First-principles data

CdSnSi2O6 [R-3] was studied in r2SCAN+rVV10, where its mean electron mass equals 1.02 electron masses.

Ta (110) on a baddeleyite-structured HfO2 (−111) substrate was studied in r2SCAN+rVV10 (remark: this method failed a lab check: a work of adhesion's change between two substrates), where its work of separation equals 2.06 J/m², its work of adhesion (at most twice the metal's surface energy) equals 2.06 J/m² and its contact angle equals 106 degrees.

AlLu3O6 [No. 148] was studied in PBEsol ΔSCF, scaled to measurement, where its estimated energy of Ce³⁺'s lowest 4f-5d absorption equals 3.10 eV.

Pm2NdTl3Te6 [No. 12] was studied in r2SCAN+rVV10, where its hole mass (normal to the ab plane) equals 0.19 m_e, its hole mass (along b) equals 0.25 m_e and its hole mass (along a) equals 0.25 m_e.

NbRh3 [Pm-3m] was studied in AM05, where its isotropic shear modulus equals 169 GPa, its isotropic Young's modulus equals 422 GPa, its isotropic Poisson's ratio equals 0.252, its elastic constant C11 equals 450 GPa, its elastic constant C12 equals 201 GPa and its elastic constant C13 equals 201 GPa.

ScIBr [No. 11] was studied in HSE06 hybrid DFT, where its computed layer band gap equals 0.65 eV.

Within r2SCAN+U, Ba2La2NiTe2O12 [R-3] (at 300 K) is found to have a median free path (heat carriers) of 43 nm, a median speed (heat carriers) of 2.7 km/s and a median lifetime (heat carriers) of 12 ps.

An Al-for-Si substitution in SiS2 [No. 14] was studied in r2SCAN+rVV10 with HSE06 band edges (remark: further charges may be stable), where its transition level above valence band (0/-1) equals 1.16 eV and its transition level below conduction band (0/-1) equals 2.92 eV.

A self-trapped hole (STH) in InAgGeTe4 [No. 82] was studied in r2SCAN+rVV10 (remark: no self-trapped carrier was found), where its trapping energy equals 0.00 eV.

Hg2CuBSe2S2 [No. 5] ((1,1) superlattice) was studied in PBEsol+D3(BJ), where its volume equals 19.8 Å³ per atom.

Within CAM-B3LYP, Hg2MgTe3 [No. 36] is found to have a computed band gap of 3.39 eV.

Within r2SCAN with spin–orbit coupling, Pt2FeTi [No. 123] is found to have a magnetic anisotropy constant of 1.30 MJ/m³, a magnetic anisotropy energy of 0.46 meV per magnetic atom, a magnetic anisotropy field of 8.2 T, a magnetic hardness parameter of 3.21, a bound on the energy product of 31 kJ/m³ and a spin magnetisation of 0.40 T.

Within r2SCAN with HSE06 band edges, a N-for-O substitution in double perovskite WMgCa2O6 (Wyckoff 4e, x = 0.26, y = 0.72, z = 0.45) (remark: further charges may be stable) is found to have a zero phonon line (electron capture at charge 0) of 2.88 eV, a relaxation energy (electron capture at charge 0) of 1.45 eV, a mean phonon energy (electron capture at charge 0) of 56 meV, a lower bound on the Huang Rhys factor (electron capture at charge 0) of 25.8, a classical barrier to nonradiative capture (electron capture at charge 0) of 0.35 eV and an emission peak if radiative (electron capture at charge 0) of 1.43 eV.

Within r2SCAN+U, inverse spinel Fe2CuO4 [No. 74] (T = 300 K) is found to have a median free path (heat carriers) of 110 nm, a median speed (heat carriers) of 3.5 km/s and a median lifetime (heat carriers) of 25 ps.

Free holes in wurtzite Ge0.5Si0.5 [No. 186] was studied in HSE06 with spin–orbit coupling, where its highest power factor over relaxation time (with a coefficient of at least 100 microvolt per K, 300 K) equals 3.8 ×10¹⁰ W/(m K² s), its highest power factor over relaxation time (with a coefficient of at least 100 microvolt per K, 600 K) equals 12 ×10¹⁰ W/(m K² s) and its highest power factor over relaxation time (with a coefficient of at least 100 microvolt per K, 900 K) equals 25 ×10¹⁰ W/(m K² s).

A sheet of CaTlSCl [R3m] (2 layers) was studied in optB88-vdW (remark: doubtful), where its surface electron affinity equals 6.59 eV.

Within r2SCAN+DMFT at 600 K with a fixed double counting, Mn5CuTe8 [No. 216] (double counting: fixed, kelvin: 600) is found to have a magnetic ions' share of the states at the poorer edge of the gap by DMFT, taken as 0 if there is no gap or a wide band sets it of 0.00 %.

Within r2SCAN+U, MgCoF5 [P21/c] is found to have an energy above hull of 48 meV/atom and a density of 3.58 g/cm³.

Y6RuIn2 [P31m] was studied in HSEsol, where its density of states within about 0.4 eV of the Fermi level equals 0.906 states/eV per atom.

C4H2N5O6Rb [No. 7] was studied in r2SCAN and r2SCAN+rVV10, where its static permittivity equals 4.3.

Ag3AsSe3 [No. 15] was studied in r2SCAN meta-GGA, where its computed least direct gap equals 1.58 eV.

Ga5ZrSc4 [No. 123] was studied in r2SCAN meta-GGA, where its Neel temperature equals 132 K, its mean field temperature equals 208 K and its Curie Weiss temperature equals 152 K.

BaCu2GeS4 [P3121] was studied in r2SCAN meta-GGA, where its nearest neighbours (Ge–S) equals 2.24 Å, its nearest neighbours (Cu–S) equals 2.33 Å and its nearest neighbours (Ba–S) equals 3.16 Å.

fcc Hf was studied in LAK, where its density of states within about 0.2 eV of the Fermi level equals 1.224 states/eV per atom and its mean Fermi velocity equals 4.608 10⁵ m/s.

Pd2Co5NiGe4 [Fmm2] was studied in DFT (PBEsol), where its energy of formation equals -0.21 eV per atom.

Within r2SCAN meta-GGA, NH4Sb4F13 [No. 82] is found to have a mean Bader charge (N) of -1.12 e, a mean Bader charge (H) of 0.51 e, a mean Bader charge (Sb) of 2.25 e and a mean Bader charge (F) of -0.76 e.

YCe5N6 [No. 12] was studied in r2SCAN meta-GGA, where its states at the Fermi level per eV per atom of its element (Ce 5d) equals 0.30, its states at the Fermi level per eV per atom of its element (Ce 4f) equals 1.69, its states at the Fermi level per eV per atom of its element (Y 4d) equals 0.24 and its states at the Fermi level per eV per atom of its element (N 2p) equals 0.031.

Within HSE06 hybrid DFT, ZnCuF6 [No. 148] is found to have a computed gap of one spin of 3.50 eV.

Within optB86b-vdW, MoNbZr [No. 74] is found to have a density of states within about 0.2 eV of the Fermi level of 1.049 states/eV per atom.

Within r2SCAN with HSE06's shift, amorphous Sb38Ga12Se50 (remark: a learned potential made the glass; this method failed a lab check: Tauc gap, between like materials) is found to have a computed Tauc gap of 1.045 eV.

Within N12, a neutral F vacancy in Rb2TcF6 [P-3m1] (27-atom cell) (remark: doubtful: the average over energy may be far from the value at the Fermi level itself, and can even change the other way) is found to have a density of states within about 0.4 eV of the Fermi level of 0.963 states/eV per atom.

a-Ge–As–Te (24 at.% Ge, 20 at.% As and 56 at.% Te) was studied in r2SCAN with HSE06's shift (remark: a learned potential made the glass), where its refractive index at 1550 nm equals 4.102.